First-principles data

Sc2Au2Sn (space group P4/mbm)
functional: r2SCAN meta-GGA
remark: metallic, and in good metals electrons carry most of the heat
bulk over shear modulus: 2.32
longitudinal sound speed: 4.10 km/s
transverse sound speed: 2.14 km/s
mean sound speed: 2.40 km/s
Debye temperature: 262 K
minimum lattice thermal conductivity: 0.63 W/(m K)

Nb12ZnIn3 (space group Pmmm)
functional: r2SCAN meta-GGA
resistivity times mean free path along worst axis: 13.4 ×10⁻¹⁶ Ω m²

Sr2Ta2O7 (space group Cmcm)
functional: r2SCAN meta-GGA
bulk modulus: 141 GPa

c-indium oxide, Sn–F complex (Sn_In–F_O)
functional: HSE06 hybrid DFT
net spin moment (charge +2): 0 μB

LaRe2As5 (space group P-1), no spin
functional: r2SCAN+rVV10
density: 9.15 g/cm³
cohesive energy: 4.90 eV/atom
states at Fermi level: 0.28 per eV per atom

ZnBeS2 (space group Pna21)
functional: r2SCAN meta-GGA
calculated band gap: 4.03 eV

NbPt2Ag (space group P4/mmm)
functional: mBEEF
volume: 16.0 Å³ per atom

Rb2Na2GeS4 (space group C2/c)
functional: r2SCAN+rVV10
mean Bader charge (Rb): 0.82 e
mean Bader charge (Na): 0.85 e
mean Bader charge (Ge): 1.43 e
mean Bader charge (S): -1.19 e

Sc2Mg2CuAu2Zn (space group P-4m2)
functional: r2SCAN meta-GGA
electrons per atom (filled shells, Zn 3d): 10
band centre from the Fermi level (filled shells, Zn 3d): -7.52 eV

InGa3N4 (space group P3m1), N vacancy (V_N), on the 1b lattice site, (x, y, z) = (1/3, 2/3, 0.92)
functional: r2SCAN with HSE06 band edges
remark: further charges may be stable
transition level above valence band (+1/0): 1.84 eV
transition level below conduction band (+1/0): 0.02 eV

V6Cr5Ge (space group Immm)
functional: r2SCAN meta-GGA
resistivity times mean free path along worst axis: 16.8 ×10⁻¹⁶ Ω m²
spin polarisation of current: -31 %

TlTiWO5F (space group Ima2)
functional: r2SCAN meta-GGA
density: 6.52 g/cm³

HgVCl3 (space group P-1)
functional: r2SCAN+U+rVV10
field gradient Vzz (V): -6.02 ×10²¹ V/m²
field gradient's asymmetry (V): 0.35
quadrupole coupling size (V): 7.57 MHz
highest NQR line (V): 1.60 MHz

Zr3Co7Ni2 (space group R-3m)
functional: r2SCAN+SOC
orbital moments (spins along c, Ni): 0.008 μB
orbital moments (spins along a, Ni): 0.003 μB

Ba2BiInS5 (space group Cmc21)
functional: r2SCAN+rVV10
volume: 27.2 Å³ per atom
experimental value: volume = 27.36 Å³/atom (293 K, diffraction)

La5GeSe4 (space group I4/m)
functional: r2SCAN+rVV10
plasma frequency: 4.15 eV
rms Fermi velocity: 6.51 ×10⁵ m/s
resistivity times mean free path: 19.2 ×10⁻¹⁶ Ω m²
lowest plasma frequency: 4.01 eV
highest plasma frequency: 4.42 eV
resistivity times mean free path along best axis: 16.9 ×10⁻¹⁶ Ω m²

hexagonal Ti2GaC (10-10)/c-BN (110)
functional: r2SCAN+rVV10
shortest distance across: 2.05 Å
interface dipole: -0.536 eV

monoclinic germanium phosphide, N at the P position (N_P), Wyckoff position 4i (0.34, 0, 0.32), at the chemical potential limit that most favours the defect
functional: r2SCAN+rVV10 with HSE06 band edges
formation energy with Fermi level at valence band top (charge 0): 1.62 eV
formation energy with Fermi level at valence band top (charge -2): 4.34 eV

Ba4Ga2O7 (space group P21/c), Cl at the O position (Cl_O), 4e site at (0.01, 0.66, 0.18), most favorable growth conditions for the defect
functional: r2SCAN with HSE06 band edges
formation energy with Fermi level at valence band top (charge -1): 7.09 eV

β-AgVO3 (space group Cm), holes
functional: HSE06+SOC
remark: The holes are so heavy that they may hop rather than move in bands, which the calculation assumes
highest power factor over relaxation time (300 K): 10 ×10¹⁰ W/(m K² s)
highest power factor over relaxation time (600 K): 12 ×10¹⁰ W/(m K² s)
highest power factor over relaxation time (900 K): 14 ×10¹⁰ W/(m K² s)

Al2TiCl8 (space group C2/c)
functional: r2SCAN+U+rVV10
energy above hull: 21 meV/atom
density: 2.27 g/cm³

10H-SiC (space group P3m1)
functional: r2SCAN with HSE06 band edges
p type limit above valence band: -0.54 eV
n type limit below conduction band: -1.46 eV

cubic diamond (carbon), Be–Be complex (Be_C–Be_C)
functional: HSE06 hybrid DFT
binding energy (positive if they attract) (Fermi level at the valence band's top): 3.13 eV
binding energy (positive if they attract) (Fermi level at mid-gap): 1.50 eV
binding energy (positive if they attract) (Fermi level at the conduction band's bottom): -3.81 eV
binding energy (positive if they attract) (between neutral defects): 3.12 eV

Sc3TiB8 (space group P6/mmm)
functional: r2SCAN meta-GGA
density: 3.86 g/cm³
energy above competing phases: 12 meV/atom
cohesive energy: 6.47 eV/atom
states at Fermi level: 0.26 per eV per atom